[r2SCAN+rVV10] SiP (space group P-3m1), +2% biaxial strain in the (0001) plane, other dimensions held: theoretical band gap E_g = 0.7 eV; vs lab value: unstrained SiP (Cmc21): band gap = 1.71 eV
[HSEsol] Pd13Sn2 (space group P-1), (010) surface, 11.9 Å film: theoretical band gap E_g = 0.0 eV
[SCAN] CGe3Si4 (space group No. 38), pressurized to 12 GPa: theoretical band gap E_g = 0.0 eV
[HSE06] K3Mo4O13F·3H2O (space group No. 2): theoretical band gap E_g = 4.8 eV
[HSE06] Ti2MoNi (space group P4/mmm), on the lattice of Ti2MoPd: theoretical band gap E_g = 0.0 eV
[HSE06+D3] S2TeY2 (space group No. 71): theoretical band gap E_g = 2.5 eV
[evGW0@r2SCAN] As3PSi2Zn2 (space group No. 5), +1% equibiaxial strain in (001): theoretical band gap E_g = 1.8 eV
[HSE06] Ag3SnTe3 (space group P21/c): theoretical band gap E_g = 0.8 eV
[optPBE-vdW] MgCuIn (space group F-43m): theoretical band gap E_g = 0.0 eV
[r2SCAN] BeCd2Se4Zn (space group No. 160): theoretical band gap E_g = 1.5 eV
[HSEsol] NiAs-type NbS (space group No. 194): theoretical band gap E_g = 0.0 eV
[an optimally tuned hybrid with spin-orbit coupling] willemite-type GeO4Zn2: theoretical band gap E_g = 5.3 eV; vs lab value: band gap = 4.6 eV (willemite)
[HSE06] CsN2Ta (space group No. 122): theoretical band gap E_g = 3.2 eV; vs lab value: CsN2Ta (Fd-3m): band gap = 2.2 eV (powder, diffuse reflectance)
[r2SCAN+rVV10] Al4Ni3Ti (space group No. 139), (100) surface, 9.7 Å slab: theoretical band gap E_g = 0.0 eV
[HSE06] YBiO2F2 (space group P-4m2): theoretical band gap E_g = 3.2 eV
[HSE06] Bi2InSbTe6, (010)-oriented film, ~10 Å thick, indexed on the ordered crystal's axes, outermost Sb replaced by Ga: theoretical band gap E_g = 0.0 eV
[HSE06] AgCdCl6Mn (space group No. 163): theoretical band gap E_g = 0.0 eV
[HSE06] AgKO2 (space group No. 47): theoretical band gap E_g = 2.3 eV
[HSE06] w-AsB, -3% [0001] uniaxial strain: theoretical band gap E_g = 1.6 eV; vs lab value: unstrained AsB (zincblende, F-43m): band gap = 1.83 eV (single crystal, UV-Vis transmission)
[HSE06] AgF6FeK2 (space group No. 225): theoretical band gap E_g = 3.3 eV
[HSE06] Ba2BiCu3O6 (space group No. 123), (101) surface, 3.7 Å slab: theoretical band gap E_g = 0.0 eV
[AM05] AuGa2La (space group No. 166), -1.5% equibiaxial strain in (0001): theoretical band gap E_g = 0.0 eV
[HISS] Cu2Sb-type MnAlGe (space group P4/nmm), -2.25% biaxial strain in the (001) plane, other dimensions held: theoretical band gap E_g = 0.0 eV; vs lab value: unstrained MnAlGe (P4/nmm): band gap = 0 eV (metallic, no gap)
[HSE06] Fe2Pd9Ti (space group No. 123): theoretical band gap E_g = 0.0 eV
[r2SCAN] tetragonal zircon BiO4V (space group No. 141), +1.6% equibiaxial strain in (001): theoretical band gap E_g = 3.0 eV
[HSE06] La2BiTe (space group I41/amd), (001) surface, 9.7 Å film: theoretical band gap E_g = 0.0 eV
[HSE06] Ge4IrRh3Sr2 (space group No. 115): theoretical band gap E_g = 0.0 eV
[HISS] Al3CoCu8Ti4 (space group No. 123), +0.8% equibiaxial strain in (001): theoretical band gap E_g = 0.0 eV
[HSE06] K3LaPu2S6 (space group No. 12): theoretical band gap E_g = 2.1 eV
[HSE06] N4OTi5 (space group No. 71): theoretical band gap E_g = 0.0 eV
[AM05] Sn6SiO8 (space group F-43m), +1.12% shear strain between [110] and [001]: theoretical band gap E_g = 1.7 eV
[HSE06] Ag2Br3Cl6 (space group C2/c): theoretical band gap E_g = 0.0 eV